Calculated properties

trigonal ZnMgSe2 (space group P3m1) by PET-MAD-S 1.6+D3(BJ) (machine-learned potential) → Hill-averaged shear modulus GH 21.36 GPa, Hill Young's modulus EH 56.71 GPa, elastic stiffness coefficient c11 85.12 GPa, elastic stiffness coefficient c12 41.24 GPa, elastic stiffness coefficient c13 35.19 GPa, elastic stiffness coefficient c33 99.95 GPa
KNbS2 (space group P-6m2) by HSEsol → volume 19.2 Å³ per atom; vs measured: KNbS2 (P63/mmc): volume = 19.65 Å³/atom (diffraction)
tetragonal IrCo2Ta (space group I4/mmm) by r2SCAN → maximum atomic magnetic moment μ_max 1.48 μ_B, spontaneous magnetization 0.00 T, modulus of the electron spin polarization P(EF) 0.0 %, energy advantage of parallel spin alignment over the best alternative arrangement -35 meV per magnetic atom
CeAcF6 (space group P21/m) by PBEsol → D_calc 6.88 g/cc